First-principles data

compound; symmetry; functional; remark; result; experimental value
ZnAs2O4; P42/mbc; r2SCAN; -; "density 4.64 g/cc; E_hull (compound itself excluded from the hull) 20 meV/atom; cohesive energy (E_coh) 4.04 eV atom⁻¹"; ZnAs2O4 (leiteite, P21/c): density = 4.62 g/cm³ (single crystal)
WFeGe; F-43m; r2SCAN+rVV10; -; "density 11.97 g/cc; E_hull (compound itself excluded from the hull) 75 meV/atom; cohesive energy (E_coh) 5.76 eV atom⁻¹"; -
HoPtAl2; Cmcm; r2SCAN; -; "density 9.18 g/cc; E_hull (compound itself excluded from the hull) -21 meV/atom; DOS at E_F 0.33 per eV per atom"; -
ScNi2P2; Pnma; r2SCAN; -; "density 5.26 g/cc; E_hull (compound itself excluded from the hull) 48 meV/atom; cohesive energy (E_coh) 4.99 eV atom⁻¹; DOS at E_F 0.59 per eV per atom"; -
thorium nitride chloride; P4/nmm; r2SCAN+rVV10; -; "density 8.10 g/cc; E_hull (compound itself excluded from the hull) -327 meV/atom; cohesive energy (E_coh) 6.67 eV atom⁻¹"; -
Zr5TaC6; C2/c; r2SCAN; -; "density 7.74 g/cc; E_hull (compound itself excluded from the hull) -6 meV/atom; cohesive energy (E_coh) 7.82 eV atom⁻¹; DOS at E_F 0.17 per eV per atom"; -
Al3CO2; P1; r2SCAN+rVV10; -; "density 3.36 g/cc; E_hull (compound itself excluded from the hull) 112 meV/atom; DOS at E_F 0.07 per eV per atom"; -
Cu2GeTeSe2; Imm2; r2SCAN; -; "density 5.76 g/cc; E_hull (compound itself excluded from the hull) 11 meV/atom; DOS at E_F 0.03 per eV per atom"; -
RbLaS2; R-3m; PBEsol; -; "density 4.028 g/cc; mean NN distance 3.001 Å; lattice parameter a 4.266 Å; unit-cell parameter c 22.64 Å; mean separation ⟨d⟩ between lanthanum and its 6 closest neighbors 2.885 Å"; a = 4.296 Å (X-ray diffraction)
Zn3BeSe4; I-42m; r2SCAN+rVV10; -; "density 5.16 g/cc; E_hull (compound itself excluded from the hull) 9 meV/atom; cohesive energy (E_coh) 3.32 eV atom⁻¹"; -
Ti2N2F; I4/mmm; r2SCAN; -; "density 4.51 g/cc; E_hull (compound itself excluded from the hull) -27 meV/atom; cohesive energy (E_coh) 6.29 eV atom⁻¹; DOS at E_F 0.39 per eV per atom"; -
RbCuGe2; P42/mmc; HSE06; doubtful: two programs disagree under PBEsol; "density 2.590 g/cc; mean NN distance 2.658 Å; unit-cell parameter c 8.538 Å"; -
amorphous Al65B24Ge11 oxide; -; r2SCAN+rVV10; a learned potential made the glass; "density 3.110 g/cc; modulus of elasticity 121.958 GPa; cation coordination number (mean) 4.261; bond length averaged over all bonds 1.736 Å; formation energy per atom (E_form) -2.857 eV atom⁻¹"; -
KFeH4P4O14; P-1; r2SCAN+U+rVV10; -; "density 2.76 g/cc; E_hull (compound itself excluded from the hull) -14 meV/atom"; -
BaCa5; P-62m; r2SCAN; -; density 2.01 g/cc; -
Mg4Rh2AgAuSb4; I-4; r2SCAN+rVV10; -; "density 7.21 g/cc; E_hull (compound itself excluded from the hull) 25 meV/atom; cohesive energy (E_coh) 3.57 eV atom⁻¹; DOS at E_F 0.43 per eV per atom"; -
melt-quenched amorphous Te0.37As0.36Ge0.27; -; r2SCAN+rVV10; a learned potential made the glass; density 5.21 g/cc; -
Ta3Se2; I4/mmm; vdW-DF3-opt2; -; "density 12.06 g/cc; E_hull (compound itself excluded from the hull) 31 meV/atom; DOS at E_F 0.42 per eV per atom"; -
Heusler LiAg2Sn; Fm-3m; r2SCAN; -; "density 7.82 g/cc; E_hull (compound itself excluded from the hull) 10 meV/atom; cohesive energy (E_coh) 2.84 eV atom⁻¹; DOS at E_F 0.23 per eV per atom"; -
TiCoNi2Sb4; P2/m; r2SCAN+rVV10; -; "density 8.15 g/cc; cohesive energy (E_coh) 4.11 eV atom⁻¹; DOS at E_F 0.446 per eV per atom"; -
melt-quenched amorphous Sb-Se (50 at.% Se, balance Sb); -; r2SCAN+rVV10; a learned potential made the glass; "density 5.417 g/cc; modulus of elasticity 21.738 GPa; average number of nearest neighbors per atom 2.636; bond length averaged over all bonds 2.701 Å; formation energy per atom (E_form) -0.127 eV atom⁻¹"; -
Ti5Mn7; P-3m1; r2SCAN; -; "density 6.02 g/cc; cohesive energy (E_coh) 3.93 eV atom⁻¹; DOS at E_F 0.65 per eV per atom"; -
MgZn2-type CaCd2; -; r2SCAN; -; "density 5.89 g/cc; E_hull (compound itself excluded from the hull) -43 meV/atom; cohesive energy (E_coh) 1.78 eV atom⁻¹; DOS at E_F 0.42 per eV per atom"; -
L21 Ni2TiIn; -; r2SCAN; -; "density 8.33 g/cc; E_hull (compound itself excluded from the hull) 22 meV/atom; cohesive energy (E_coh) 4.47 eV atom⁻¹; DOS at E_F 0.87 per eV per atom"; -
Li2PbCd13Se16; I-42m; r2SCAN+rVV10; -; "density 5.46 g/cc; E_hull (compound itself excluded from the hull) 43 meV/atom; cohesive energy (E_coh) 2.81 eV atom⁻¹"; -
MnPd6Sb; P4/mmm; r2SCAN; -; "density 10.89 g/cc; E_hull (compound itself excluded from the hull) 8 meV/atom; cohesive energy (E_coh) 4.18 eV atom⁻¹; DOS at E_F 0.49 per eV per atom"; -
Ti2MoAs5; C2/m; r2SCAN+rVV10; -; "density 6.71 g/cc; E_hull (compound itself excluded from the hull) 131 meV/atom; cohesive energy (E_coh) 4.43 eV atom⁻¹; DOS at E_F 0.19 per eV per atom"; -
ThNb2O7; C2/m; r2SCAN; -; "density 7.04 g/cc; E_hull (compound itself excluded from the hull) -10 meV/atom; cohesive energy (E_coh) 7.16 eV atom⁻¹"; -
NiGaCrO4; P4122; r2SCAN+U; -; "density 5.74 g/cc; E_hull (compound itself excluded from the hull) -29 meV/atom"; -
a-Fe0.68B0.16Ni0.12Mo0.02Si0.02; -; r2SCAN; a learned potential made the glass; density 7.54 g/cc; -
MnMo2O7; C2/c; r2SCAN; -; "density 3.75 g/cc; E_hull (compound itself excluded from the hull) 74 meV/atom; cohesive energy (E_coh) 5.49 eV atom⁻¹"; -
Mn3FeCo4; P4/mmm; r2SCAN; -; "density 8.25 g/cc; E_hull (compound itself excluded from the hull) 48 meV/atom; cohesive energy (E_coh) 4.31 eV atom⁻¹; DOS at E_F 0.64 per eV per atom"; -